DFT results

DD-RSH-CAM predicts that Cl_S in IrPS (P2₁3, #198) has a transition level above valence band (+1/0) of 2.10 eV and a transition level below conduction band (+1/0) of 0.42 eV.
r²SCAN predicts that SrPd₂Al (R-3m, #166) has a reflectance (450 nm) of 45 %, a reflectance (550 nm) of 50 %, a reflectance (633 nm) of 62 % and a reflectance (650 nm) of 65 %.
r²SCAN+rVV10 gives Rb₂ScSe₃ (Cmcm, #63) an absorption of a small sphere in water (400 to 700 nm) of 17 μm²/μm³ and an absorption of a small sphere in water (700 to 1350 nm) of 4.7 μm²/μm³.
r²SCAN predicts that antiperovskite Mn₃IrN has a nearest neighbours (Mn–N) of 1.96 Å and a nearest neighbours (Mn–Ir) of 2.78 Å.
HSE06 gives LaAgSe (P4/nmm) a computed band gap of 0.00 eV.
r²SCAN+rVV10 predicts that C₆H₁₁Cl₂N₃O₁₀ (P-1, #2) has an energy above hull of 677 meV/atom, a cohesive energy of 3.97 eV/atom and a density of 1.90 g/cm³.
r²SCAN predicts that CsH₂PO₃ (P2₁/c, #14) has a mean Bader basin volume (Cs) of 36.9 Å³, a mean Bader basin volume (H) of 6.5 Å³, a mean Bader basin volume (P) of 3.9 Å³ and a mean Bader basin volume (O) of 19.3 Å³.
r²SCAN+rVV10 predicts that P4S5 (P21) has an energy above hull of 8 meV/atom, a cohesive energy of 3.48 eV/atom and a density of 2.20 g/cm³. Experiment gives it a density of 2.17 g/cm³ (α).
r²SCAN gives BaCoO₂ (Cmme, #67) (ε_biax = +1.5% in the (010) plane, all other strains zero) a net moment of 0.00 μB per atom.
r²SCAN+U gives majindeite (Mg₂Mo₃O₈) a largest shear thickness coupling k2 of 2.1 %, a largest clamped film e31f of 0.46 C/m² and a largest harvesting figure of 2.0 GPa.
r²SCAN gives Sr₂CaAl₉ (R-3m, #166) an energy of formation of -0.23 eV per atom.
r²SCAN gives NiRh₂S₂ (Ibam, #72) a states at the Fermi level of 0.24 per eV per atom.
r²SCAN predicts that LiCaAs (Pnma) (at 600 K) has a lattice thermal conductivity of 2.5 W/(m K), an isotopically pure lattice thermal conductivity of 2.5 W/(m K), a lattice thermal conductivity in 100 nm grains of 2.1 W/(m K), a lattice thermal diffusivity of 1.3 mm²/s, an isochoric heat capacity of 1.97 MJ/(m³ K) and a heat capacity weighted anharmonic linewidth percent of frequency of 3.4.
r²SCAN gives CdV₂O₄ (Fd-3m, #227) (remark: not the ground state; doubtful: the run may have ended in a false, metastable or unconverged electronic or spin state) a lowest optical phonon at the zone centre (negative if imaginary) of -1293 cm⁻¹.
r²SCAN predicts that SmBi2O4I (P4/mmm) (at 600 K) has a lattice thermal conductivity within one 100 nm grain (a) of 3.1 W/(m K), a lattice thermal conductivity within one 100 nm grain (b) of 3.1 W/(m K) and a lattice thermal conductivity within one 100 nm grain (c) of 0.52 W/(m K).
r²SCAN gives Hf₄BN₂ (Cmcm, #63) an absorption of a small sphere in water (400 to 700 nm) of 17 μm²/μm³ and an absorption of a small sphere in water (700 to 1350 nm) of 5.1 μm²/μm³.
MACE-MPA-0+D3(BJ) (machine-learned potential) gives Al₂O₃ (P6₃/mmc, #194) a volume of 9.1 Å³ per atom. Experimentally, Al2O3 (R-3c) has a volume of 8.47 Å³/atom (diffraction).
r²SCAN+rVV10 gives Ti₃AlN(100)/Mg₂SiO₄(101) (remark: this method failed a lab check: work of separation) a work of separation of 1.54 J/m².
r²SCAN+rVV10 predicts that TlCdIBr2 (P21/m) has an electron density of states mass of 0.55 m_e, an effective density of conduction states at 300 K of 1e+19 per cm³, a distance to the next conduction band of 0.60 eV, a hole mass of 1.1 m_e, a hole density of states mass of 2.4 m_e and an effective density of valence states at 300 K of 9.2e+19 per cm³.
r²SCAN gives CaP₃ (C2/m, #12) an energy of formation of -0.75 eV per atom.
r²SCAN predicts that YMg₁₅ (P-6m2, #187) has a field gradient Vzz (Y) of 2.80 ×10²¹ V/m² and a field gradient's asymmetry (Y) of 0.00.
r²SCAN and r²SCAN+rVV10 predicts that CaBi₂Se₄ (R-3m, #166) has a highest polar longitudinal frequency of 256 cm-1.
r²SCAN+rVV10 gives Y6CrTe2 (P-62m) a net moment of 0.00 μB per atom.
r²SCAN predicts that the Fᵢ–Si_Hf complex in m-HfO₂ (remark: Si_Hf–F_i can rearrange into a lower defect) has a metastable transition level above valence band (-1/-2) of 4.48 eV.